First-principles data

Sr₃P₆O₆N₈ (P-3), point defect V_Sr, Wyckoff 2d, x = 1/3, y = 2/3, z = 0.12 by r2SCAN with HSE06 band edges => emission width at 300 K (electron capture at charge -1) 0.71 eV
HgGeS (Pmmn) by HSE06 + SOC => undoped conductivity over relaxation time (300 K) 36 ×10¹⁸ per Ω m s, undoped conductivity over relaxation time (600 K) 39 ×10¹⁸ per Ω m s, undoped conductivity over relaxation time (900 K) 44 ×10¹⁸ per Ω m s
CsKIn2Cl4 (P2/m) by r2SCAN+rVV10 => energy above hull 125 meV/atom, cohesive energy 3.11 eV/atom, density 3.32 g/cm³
CH₄CsN₃ (Pnma) by r2SCAN+rVV10 => bulk over shear modulus 2.36, longitudinal sound speed 3.70 km/s, transverse sound speed 1.93 km/s, mean sound speed 2.16 km/s, Debye temperature 290 K, minimum lattice thermal conductivity 0.86 W/(m K)
alpha-Hg by vdW-DF-cx => volume 24.2 Å³ per atom; vs measured: volume = 23.35 Å³/atom (diffraction)
Zr3Ta3FeGa2 (P-62m) by DFT-r2SCAN => shear modulus 80.2 GPa, Young's modulus 205 GPa, Poisson ratio 0.28, density 10.3 g/cm³, hydrostatic bulk modulus 152 GPa, universal anisotropy index 0.42
(210)-oriented La₂ZnO₄ surface (Pnma) by r2SCAN+D4 => surface ionization energy 4.97 eV
HfTiNbGa (P4mm) by DFT-PBEsol => lowest optical phonon at the zone centre (negative if imaginary) 132.2 cm⁻¹
(10-10)-oriented BaGe₃ surface (P6₃/mmc), Ba termination above Ge by DFT-r2SCAN => surface energy 0.52 J/m²
C₃₄H₂₂S₄ (C2/m), under 1 GPa pressure by DFT (LDA) => electron effective mass 1.63 electron masses
Hg₃Se₂Cl₂ (I2₁3), point defect Se_Hg, growth conditions giving the lowest defect formation energy by r2SCAN+rVV10 with HSE06 band edges (remark: further charges may be stable) => formation energy with Fermi level at valence band top (charge +2) -0.79 eV, formation energy with Fermi level at valence band top (charge +1) 0.18 eV, formation energy with Fermi level at valence band top (charge 0) 1.44 eV, formation energy with Fermi level at valence band top (charge -1) 3.46 eV, formation energy with Fermi level at valence band top (charge -2) 5.41 eV
MgAu₈In₂ (Immm) by DFT-r2SCAN => states at the Fermi level 0.31 per eV per atom
Cu₂MgF₆ (Pnnm), for T = 300 K by DFT-r2SCAN => frequency below which heat is carried (50%) 61 cm-1, frequency below which heat is carried (90%) 176 cm-1
Ba₃Sr₇Ga₄ (C2/m) by DFT-r2SCAN => electrons per atom (filled shells, Ba 5p) 6.0, band centre from the Fermi level (filled shells, Ba 5p) -14.39 eV, electrons per atom (filled shells, Ga 4s) 1.7, band centre from the Fermi level (filled shells, Ga 4s) -5.40 eV, electrons per atom (filled shells, Ga 4p) 3.5, band centre from the Fermi level (filled shells, Ga 4p) -0.71 eV
In3AsS2 (Immm), (010) surface, 11.1 Å film by DFT (LDA) (remark: doubtful) => density of states within about 0.2 eV of the Fermi level 0.207 states/eV per atom
Ca₄ScS₅ (I4/mmm) by DFT-r2SCAN => permittivity at 633 nm (ε1) 3.3, permittivity at 633 nm (ε2) 0.22
Cs₂PbClI₃ (Immm) by PET-OMat-S (machine-learned potential) (remark: without LO-TO splitting) => highest zone-center phonon 97 cm⁻¹
Mn₂Al (I4/mmm) by DFT-r2SCAN (remark: With all its spins parallel, the crystal lies 41 meV per spin above this order in r2SCAN, which is far less than in the model. So its spins don't follow the model, and none of these values can be relied on) => mean spins with what they induce (Mn) 3.09 μB
Ni₃Sb (P6₃/mmc) by MACE-MPA-0 (machine-learned potential) => volume 12.9 Å³ per atom; vs measured: Ni3Sb (Pmmn): volume = 13.02 Å³/atom (diffraction)
SrMn₄O₈ (C2/m), for T = 600 K by r2SCAN+U => median speed (heat carriers along the best direction) 4.1 km/s, median lifetime (heat carriers along the best direction) 1.4 ps
SnGe2Si (I-42d), (001) surface, ending in half a plane of Ge over SnSi by DFT-r2SCAN => empty surface states below conduction bottom 0.33 eV, tensile surface stress averaged over directions 1.2 N/m
L21 MnCo₂Si, under biaxial strain of +4.5% in the (110) plane, other dimensions fixed by MACE-MPA-0 (machine-learned potential) => lowest optical phonon at the zone centre (negative if imaginary) 168.8 cm⁻¹
krieselite (Al₂GeO₄F₂), electron carriers by HSE06 + SOC => highest power factor over relaxation time (600 K) 7.7 ×10¹⁰ W/(m K² s), highest power factor over relaxation time (900 K) 14 ×10¹⁰ W/(m K² s)
Hf₅NbC₅ (C2/m) by DFT-r2SCAN => formation energy -0.92 eV per atom